C₆O₂N₄S₂ (P1̄) | r2SCAN+D4 | volume 14 Å³/atom
MgRuSb (P4/nmm) | a learned potential, quasi-harmonic to first order, on a structure that the potential relaxed and DFT didn't | mean linear thermal expansivity at 300 K calculated with a machine-learned force field (MLFF) 9.6 10⁻⁶/K | average coefficient of linear thermal expansion between 300 and 1000 K from a machine-learned interatomic potential 10.2 10⁻⁶/K | mean Grüneisen constant at 300 K using a machine-learned force field 1.40 | MLIP-predicted isochoric thermal pressure coefficient at 300 K 2.80 MPa/K | αa(300 K) from a machine-learned interatomic potential 7.1 10⁻⁶/K | linear thermal expansion coefficient along the b axis at 300 K from a machine-learned potential 7.1 10⁻⁶/K
Mg₅In (P3̄m1) | PBEsol | phonon contribution to the resistivity at T = 300 K along the best-conducting axis 5.27 μΩ·cm | electrical resistivity anisotropy ratio (max/min) 1.05 | phonon-limited electrical resistivity at 77 K from the Ziman formula 0.92 μΩ·cm | temperature coefficient of resistivity (TCR) due to electron-phonon scattering at 300 K 0.36 % per K | Drude transport lifetime τtr at T = 300 K 13.9 fs | ħω_p (PBEsol) 8.05 eV
NbP₂ (niobium diphosphide) (P6/mmm) | r²SCAN | computed band gap 0.0 eV
PbSnNSb (P3m1) | PET-OMat-S (machine-learned potential) | G_Hill 8.01 GPa | isotropic Young's modulus in the Voigt–Reuss–Hill (VRH) scheme 22.47 GPa | elastic modulus C11 78.77 GPa | elastic modulus C12 40.08 GPa | elastic modulus C13 14.48 GPa | elastic modulus C33 59.98 GPa
Sc₂PCl (Fmmm), under 3 GPa pressure | SCAN | density of states within about 0.2 eV of the Fermi energy 0.628 states/eV per atom
CaY₂C₆ (C2/m), compare: mixture | PBEsol against the same mixture | PBEsol decomposition energy ΔE_decomp (compound minus competing-phase mixture) 111 meV/atom
InAlO₃ (R3c), (0001)-plane biaxial strain: +4.5%, cell clamped out of plane | PBE | reciprocal of the direction-averaged inverse hole effective mass 2.785 m_0 | total energy per atom referenced to zero strain 57.71 meV/atom | mean in-plane stress σ∥ (positive = tensile) 18.02 GPa
Li₂SnS₃ (Cmc2₁) | PBE | D_calc 2.77 g/cm3 | E_coh 3.51 eV atom⁻¹; vs measured: Li2SnS3 (monoclinic, C2/c): density = 3.507 g/cm³ (X-ray density)
BaCoF₄ (Cmc2₁), double counting: following, kelvin: 600 | PBEsol+DMFT at 600 K | magnetic-ion share of the DMFT DOS at the gap edge where that share is smaller (0 if gapless or if a wide band sets the gap) 96 % | mean persistent Co moment (DMFT) 2.9 μB
U₂OsC₂ (I4/mmm) | PBEsol | constant-volume pressure rise per kelvin at 300 K from DFT-PBEsol 3.65 MPa/K
BaV₂H₂ (P3̄m1) | LAK (remark: doubtful: it includes the strain energy of another functional's geometry) | heat of formation 0.5 eV atom⁻¹
YMgAl4 (P63mc) | r²SCAN | heat of formation -0.3 eV atom⁻¹
Ag₃Cl₂ (F4̄3m) | HSE06 | heat of formation -0.3 eV atom⁻¹
RuCuAl₂ (P4/mmm) | PBEsol | lowest zone-center optical phonon frequency (negative if imaginary) 144.8 cm⁻¹ | ρab (phonon-limited, 300 K) 8.650 μΩ·cm | phonon-limited electrical resistivity ρc at 300 K 11.19 μΩ·cm | total EPC strength λ 0.300 | electronic mean free path ℓ at 300 K 15.46 nm
AuAlAsBr (Cc), gallium-for-aluminum substitution (Ga_Al), 1-in-8 replacement | PBEsol | lattice constant a 9.585 Å | b 9.157 Å | cell length c 6.456 Å | mean dopant-site bond length (CN = 5) 2.655 Å | ΔV_atom/V_atom 0.367 %
WO₃ (tungsten trioxide) (P2₁/c) | r2SCAN+D4 | volume 13 Å³/atom; vs measured: WO3 (P4/nmm): volume = 13.83 Å³/atom (diffraction)
rock-salt lithium hydride | PET-OMAD-S (machine-learned potential) | bulk modulus K 37 GPa; vs measured: bulk modulus = 32.5 GPa (polycrystal, 298 K, 7Li isotope, adiabatic, ultrasound)
Cs₂MgF₄ (I4/mmm) | G0W0@r2SCAN | min. Eg^dir (G0W0, r2SCAN start) 10.54 eV | Eg,dir − Eg (G0W0 on r2SCAN) 0.18 eV
Tl₂ScInCl₆ (Fm3̄m) | r²SCAN | effective electron mass mn* in the direction of lowest mass 1.173 m_0 | electron effective mass in the heaviest direction 1.173 m_0 | electron density-of-states effective mass 3.459 m_0 | energy of the next band above the CBM at the same k-point, relative to the CBM 0.31 eV | hole effective mass in the lightest direction 0.686 m_0 | mh* along the heaviest direction 0.686 m_0
CdCl₂ (cadmium chloride) (R3̄m), two-dimensional crystal, 3 ML | PBEsol+D3(BJ) | energy of cleavage 0.4 J/m^2
CsCuS2 (Cmcm) | r²SCAN | volume 33 Å³/atom
cubic GaN doped with magnesium to a concentration of 10^17.85 cm⁻³ and annealed at 800 °C after growth at 800 °C, anion share 1 and a hydrogen pressure of 10^−1 bar | VASP (PBEsol with hybrid band edges) (remark: hydrogen from H2 or its compound with the anion, whichever gives it the lower chemical potential) | acceptor depth 0.127 eV
TeBr₂ (tellurium dibromide) (P2₁/c) | HSE06 | computed direct gap Eg^dir 1.74 eV